Computed values

* VWCr14 [Cmmm]: DFT-r2SCAN mean Bader atomic volume of vanadium 11.2 Å3, mean Bader atomic volume of tungsten 18.8 Å3, mean Bader atomic volume of chromium 12.8 Å3
* Sr2SnS4 [Ama2, #40]: r²SCAN+rVV10 bulk modulus B 38 GPa
* Na2Gd2MgSi4O12F2 [P21/c]: DFT-r2SCAN mean Bader atomic volume of sodium 8.9 Å3, mean Bader atomic volume of gadolinium 14.0 Å3, mean Bader atomic volume of magnesium 4.5 Å3, mean Bader atomic volume of silicon 2.8 Å3, mean Bader atomic volume of oxygen 15.9 Å3, mean Bader atomic volume of fluorine 12.8 Å3
* MnFeP4O12 (manganese iron cyclotetraphosphate) [C2/c, #15]: r²SCAN+U bulk modulus B 62 GPa
* post-perovskite CaPtO3: a hybrid's calculation of manganese's light (HSE06 ΔSCF on r²SCAN+U's structure, scaled to measurement) Mn²⁺ emission energy 2.174 eV
* LaMgIn4O8 [R3m]: DFT-r2SCAN (remark: metallic, and in good metals electrons carry most of the heat) ratio of bulk modulus to shear modulus 3.90, P-wave velocity V_P 5.40 km s⁻¹, transverse sound velocity 2.36 km s⁻¹, Debye velocity 2.67 km s⁻¹, Debye characteristic temperature 328 K, κ_ph,min 0.96 W m-1 K-1
* Al2Sn(BO3)2F2 [I41/amd]: DFT-r2SCAN root-mean-square displacement of oxygen along the c axis at 298 K 0.092 Å, u_rms,⊥c(O, 298 K) 0.082 Å, root-mean-square displacement of fluorine along the c axis at 298 K 0.093 Å, u_rms,⊥c(F, 298 K) 0.090 Å
* Sc2FePt [P4/mmm, #123]: DFT-r2SCAN colour parameter L* 76, a* value 3, colour coordinate b* 6, C* (CIELAB color) 7
* SnTe2 (tin ditelluride) [R-3m, #166], on the lattice of TiTe2: r²SCAN+D3(BJ) min. optical phonon freq. at Γ (imag. as negative) 78.35 1/cm
* La2Li3AlSn4 [P-4m2, #115]: DFT (LDA) electronic DOS in a window of about ±0.2 eV centered on the Fermi energy 0.135 states/eV per atom
* Sr2SnAs2 [P4/mbm]: r²SCAN+rVV10 minimum As–As interatomic distance 2.63 Å, first-neighbor distance r(Sn–As) 3.13 Å, first-neighbor distance r(Sr–As) 3.17 Å
* Pb2CuNpO8 [C2/m]: r²SCAN shifted to the HSE06 gap n(0) 2.46, high-frequency relative permittivity 6.08, refractive index at 589 nm 3.06, Δn(λ → ∞) 0.478, birefringence value (Δn) at λ = 589 nm 1.506, direct absorption edge (α = 1 μm⁻¹) 2.18 eV
* AgCu [R-3m, #166]: DFT-HSE06 min. optical phonon freq. at Γ (imag. as negative) 96.51 1/cm
* YNiAl2 [Cmcm]: DFT-r2SCAN (remark: metallic, and in good metals electrons carry most of the heat) carrier thermal conductivity at 300 K according to the Wiedemann–Franz law 38 W m-1 K-1, ratio of bulk modulus to shear modulus 1.51, P-wave velocity V_P 6.22 km s⁻¹, transverse sound velocity 3.69 km s⁻¹, Debye velocity 4.08 km s⁻¹, Debye characteristic temperature 466 K, κ_ph,min 1.1 W m-1 K-1
* CaMg2(SO4)3 [P63/m, #176]: DFT-HSE06 high-frequency relative permittivity 2.39, refractive index n 1.55, birefringence Δn 0.007, R (below E_g) 0.046, electronic part of the polarisability (α_el) 16.7 Å³ per formula unit
* AgCuHgSiSe4 [I-4, #82], Ag_{Hg} defect: r²SCAN with HSE06 band edges unpaired electron count at charge 0 1, unpaired electron count at charge -1 0.00
* LaFe4Al8 [I4/mmm, #139]: DFT-r2SCAN density of states at the Fermi level 0.49 per eV per atom
* Gd(SH)2Br [P21/m, #11]: r²SCAN+rVV10 shifted to the HSE06 gap direct absorption edge (α = 1 μm⁻¹) 3.54 eV, theoretical blueshift of the absorption onset from the bandgap 0.48 eV, direct absorption edge (α = 10 μm⁻¹) 3.98 eV, optical absorption coefficient for vertical transitions at a wavelength of 589 nm 0.00 per μm, ideal PCE at 0.5 μm absorber thickness (direct transitions only) 1.1 %
* K2Tl3InI6 [C2/m, #12]: r²SCAN+rVV10 centroid of the occupied In 5s PDOS (E_VBM = 0) -2.81 eV, number of electrons in occupied 5p states per In atom 1.0, number of electrons in occupied 5p states per I atom 5.4, centroid of the occupied I 5p PDOS (E_VBM = 0) -2.01 eV
* SrMg2(PO4)2 [P-3, #147]: DFT-HSE06 theoretical energy gap 6.7 eV
* Sr2LaPd [Cmcm, #63]: DFT-r2SCAN magnetization 0.048 T, P(E_F) 11 %
* beta-InSe [P63/mmc], -1% biaxial strain in the (0001) plane: r²SCAN+D4 theoretical energy gap 1.1 eV [experimental value: InSe (P63/mmc): band gap 1.34 eV (as the energy of the lowest free exciton, at 17 K, by optical absorption, on a single crystal)]
* Ca4In3Al [P4/mmm, #123]: DFT-r2SCAN width of the energy range where the principal components of Re ε differ in sign 0.00 eV, average imaginary part of the interband relative permittivity (800–2500 nm) 12
* BaCaTi2N4 [P4mm, #99]: DFT-r2SCAN energy above the ground-state hull 49 meV/atom, cohesive energy 5.61 eV atom⁻¹, density 4.63 g/cm³
* CoCu8 [I4/mmm]: DFT-r2SCAN theoretical energy gap 0.0 eV
* Sc3In5 [Cmmm, #65]: DFT-r2SCAN formation energy from the elements -0.5 eV atom⁻¹
* R-3m GaGeTe(0001) on R-3m Bi2Se3(0001): r²SCAN+rVV10 work of separation 0.28 J/m2, shortest interfacial contact distance 3.83 Å
* La4PS3 [I4/mmm, #139]: r²SCAN+rVV10 lanthanum 5d density of states at the Fermi energy per eV per lanthanum atom 0.66, lanthanum 4f density of states at the Fermi energy per eV per lanthanum atom 0.15, phosphorus 3p density of states at the Fermi energy per eV per phosphorus atom 0.094, sulfur 3p density of states at the Fermi energy per eV per sulfur atom 0.053
* ZnHfN2 [P3m1, #156], Ge_{N} defect (6-fold site), 1 in 18: PET-OMat-S+D3(BJ) (machine-learned potential) substitution energy E_sub 4.5 eV
* junction between β-Ga2O3 and β-AlInxGa1−xO3 (x = 0.5), strained to β-Ga2O3 (010): a dielectric-dependent hybrid+SOC CBM of β-AlIn0.5Ga0.5O3 relative to β-Ga2O3 0.0607 eV, theoretical energy gap of β-Ga2O3 5.04 eV, theoretical energy gap of β-AlIn0.5Ga0.5O3 5.14 eV
* VRu2 [Immm], +1.6% biaxial strain in the (100) plane, other dimensions held: DFT-r2SCAN min. optical phonon freq. at Γ (imag. as negative) 63.33 1/cm
* Na2NbO2(AsO4) [C2/c, #15]: DFT-r2SCAN total magnetic moment per atom 0.0 μ_B/atom